First-principles data

When CaIn2F8 (space group C2/m) is calculated with r2SCAN, the heat of formation is -3.16 eV per atom.
Experimentally, HfPt (Cmcm) has a formation enthalpy of -226 kJ/mol (experimental value quoted from Gachon et al.). When CrB-type HfPt is calculated with revPBE, the heat of formation is -1.11 eV per atom.
When LiAg4F5 (space group I4/m) is calculated with SevenNet-l3i5 (machine-learned potential), the heat of formation is -1.40 eV per atom.
We ran r2SCAN on Co19Si8B4 (space group C2) and found that its heat of formation is -0.33 eV per atom.